compound, symmetry, case, functional, remark, result, measured
Ag3PS3, P21/c, -, r²SCAN, -, hull distance 59 meV per atom; cohesive energy (E_coh) 3.15 eV atom⁻¹; mass density 5.06 g/cm^3, -
Zr2Co2In, "Cmmm, #65", -, r²SCAN, -, 4d-projected electron count per Zr site in the occupied bands 3.1; band center ε_4d − E_F of occupied Zr states -2.24 eV; 3d-projected electron count per Co site in the occupied bands 7.8; band center ε_3d − E_F of occupied Co states -2.29 eV; 5s-projected electron count per In site in the occupied bands 1.2; band center ε_5s − E_F of occupied In states -6.02 eV, -
TlF, -, "(010) thin film, about 9 Å thick, with Cs for the outermost Tl", HSEsol, -, EA 0.6 eV, -
Ag3PO4, P-43n, -, r²SCAN, -, mass density 6.37 g/cm^3; energy relative to competing phases 12 meV per atom; cohesive energy (E_coh) 4.14 eV atom⁻¹, density = 6.37 g/cm³
K2TaCl4F2, "C2/m, #12", -, r²SCAN+rVV10, -, minimum Ta–F interatomic distance 1.91 Å; minimum Ta–Cl interatomic distance 2.44 Å; minimum K–F interatomic distance 2.95 Å, -
KLaTi2O6, "Amm2, #38", on the lattice of KLaHf2O6, TPSS, -, CBM effective mass 2.14 m_0, -
Y3MgRh4, "R-3m, #166", -, r²SCAN, -, Y 4d contribution to N(E_F) in states per eV per Y atom 0.35; Rh 4d contribution to N(E_F) in states per eV per Rh atom 0.21, -
Cu2InGaSe4, "I-42m, #121", holes, r²SCAN + spin-orbit coupling, "The undoped crystal's own electrons and holes change the coefficient by 10 μV/K or more up to 10¹⁹ per cm³ at 300 K, up to 10¹⁹ at 600 K and up to 10²⁰ at 900 K, and the second set's often at heavier doping and lower temperature too. Those values, of which some even have their sign reversed, hang on the gap, and on giving electrons and holes the same relaxation time. r2SCAN usually makes a gap too narrow. HSE06 gives these bands a gap of 0.78 eV", Seebeck coefficient S at T = 900 K and doping concentration 1e+18 cm⁻³ -68 μV K⁻¹; Seebeck coefficient S at T = 900 K and doping concentration 1e+19 cm⁻³ -7 μV K⁻¹; Seebeck coefficient S at T = 900 K and doping concentration 1e+20 cm⁻³ 267 μV K⁻¹; Seebeck coefficient S at T = 900 K and doping concentration 1e+21 cm⁻³ 158 μV K⁻¹, -
Cd2Sn2Sb3As, "C2, #5", -, r²SCAN + spin-orbit coupling, "The undoped crystal's own electrons and holes change the coefficient by 10 μV/K or more up to 10¹⁹ per cm³ at 300 K, up to 10¹⁹ at 600 K and up to 10²⁰ at 900 K, and the second set's often at heavier doping and lower temperature too. Those values, of which some even have their sign reversed, hang on the gap, and on giving electrons and holes the same relaxation time. r2SCAN usually makes a gap too narrow. HSE06 gives these bands a gap of 0.04 eV", intrinsic thermopower at 300 K with a scattering rate proportional to the density of states -102 μV K⁻¹; intrinsic thermopower at 600 K with a scattering rate proportional to the density of states -63 μV K⁻¹; intrinsic thermopower at 900 K with a scattering rate proportional to the density of states -47 μV K⁻¹, -
HfNiGe, "Pnma, #62", -, r²SCAN, -, ρλ along the worst axis 191 ×10⁻¹⁶ Ω m², -
YbCmSe3, "Cmcm, #63", -, r²SCAN+rVV10, -, ρλ along the worst axis 143 ×10⁻¹⁶ Ω m²; current spin polarization -12 %, -
BaLaCuCoO5, "P4mm, #99", -, r²SCAN+U, -, hull distance 0.0 meV per atom; mass density 6.60 g/cm^3, -
RbYbFeSe3, "Cmcm, #63", -, r²SCAN+rVV10, -, atomic volume 28 Å^3/atom, -
ScAl2, "P6/mmm, #191", -, LDA, -, DOS near E_F (about ±0.2 eV) 0.397 states/eV per atom; average electron speed at the Fermi level 5.329 10⁵ m/s, -
Sr2Ag4ZnSn3, P-4m2, -, r²SCAN, -, ε_2 at 0.5 eV excluding the intraband (Drude) term 77; ε_2 at 0.75 eV excluding the intraband (Drude) term 35; ε_2 at 1 eV excluding the intraband (Drude) term 28; ε_2 at 1.25 eV excluding the intraband (Drude) term 25; ε_2 at 1.5 eV excluding the intraband (Drude) term 17; ε_2 at 2 eV excluding the intraband (Drude) term 11, -
Y3NiGa2Al3, "P-62m, #189", -, r²SCAN, -, volume-normalized absorption cross section of a small nanosphere in water (400–700 nm) 14 μm²/μm³; volume-normalized absorption cross section of a small nanosphere in water (700–1350 nm) 4.4 μm²/μm³, -
Ti2ZnGa, "I4/mmm, #139", on the lattice of Ti2ZnSn, GGA-PBEsol, -, calculated bandgap 0.0 eV, -
molybdenite (MoS2), "P6_3/mmc, #194", complex formed by a vacant Mo site and N replacing S (Va_Mo–N_S), HSE06, the host may rearrange around N_S–v_Mo(-2); N_S–v_Mo can rearrange into a lower defect, μ_spin(q = -2) 1 Bohr magnetons, -
GeAs2, "Pbam, #55", -, HSE06 + spin-orbit coupling, -, intrinsic thermopower at 600 K with a scattering rate proportional to the density of states -913 μV K⁻¹; intrinsic thermopower at 900 K with a scattering rate proportional to the density of states -558 μV K⁻¹, -
ordered Ta0.5Nb0.5Sn2, "I422, #97", "+4.5% biaxial strain in the (110) plane, other dimensions held", GGA-PBEsol, -, calculated bandgap 0.0 eV, -
Ti2MoAlN2, "Imm2, #44", at 16 GPa, PET-MAD-S 1.6 (machine-learned potential), -, atomic volume 11 Å^3/atom, -
Ni7Al, "Fm-3m, #225", -, optB86b-vdW, -, DOS near E_F (about ±0.2 eV) 1.373 states/eV per atom; spin polarization ratio near the Fermi energy -57.09 %; maximum spin magnetic moment on a single atom 0.379 Bohr magnetons, -
Sc5Sn2Ge2, "Cmce, #64", -, r²SCAN, -, unscreened Drude plasma frequency ħω_p 2.46 eV; minimum unscreened plasma energy over polarizations 1.77 eV; lowest volume plasmon energy E_p 15.11 eV; solar absorptivity of the opaque material 50 %; luminous transmittance T_lum for a 10 nm thin film 31 %; spectral extent of optical hyperbolicity 0.00 eV, -
Ba2CaB6O12, R-3, -, HSE06, -, calculated smallest valence-to-conduction band separation at the same k-point 7.17 eV; calculated E_g (with SOC) 6.83 eV, "optical gap = 6.97 eV (single crystal, UV transmission cutoff)"
Pd3VTe4, "R3m, #160", -, r²SCAN+rVV10, -, 4d-projected electron count per Pd site in the occupied bands 9.3; band center ε_4d − E_F of occupied Pd states -3.18 eV; 3d-projected electron count per V site in the occupied bands 4.0; band center ε_3d − E_F of occupied V states -1.67 eV; 5s-projected electron count per Te site in the occupied bands 1.8; band center ε_5s − E_F of occupied Te states -11.74 eV, -
IrGa4Al, "I4/mcm, #140", "-3.6% biaxial strain in the (001) plane, other dimensions held", HSE06, -, calculated bandgap 0.0 eV, -
La3Ta0.2Sb0.8O7, "Cmcm, #63", random solid solution, r²SCAN, -, enthalpy of formation -3.3 eV atom⁻¹, -
P6322 BaAl2O4(0001) on P21/c La2Si2O7(001), -, -, r²SCAN+rVV10 with HSE06 band edges, -, valence band offset of BaAl2O4 with respect to La2Si2O7 0.06 eV; conduction band offset of BaAl2O4 with respect to La2Si2O7 -1.25 eV, -
AlBNAs, "Pmm2, #25", -, MS-B86bl, -, enthalpy of formation -0.2 eV atom⁻¹, -
PrGa2, "P6/mmm, #191", -, r²SCAN, -, stiffness coefficient c11 179 GPa; stiffness coefficient c12 44.3 GPa; stiffness coefficient c13 34.5 GPa; stiffness coefficient c33 119 GPa; stiffness coefficient c44 60.1 GPa, -
La2IrPt3Ga4, "P-4m2, #115", -, r²SCAN, -, average La Bader charge 1.67 e; average Ir Bader charge -0.98 e; average Pt Bader charge -1.37 e; average Ga Bader charge 0.43 e, -
Ni4Pd4Cu5, "I4/m, #87", -, r²SCAN, -, Pd NQCC (absolute value) 38.8 MHz; max. NQR freq. (Pd) 10.8 MHz, -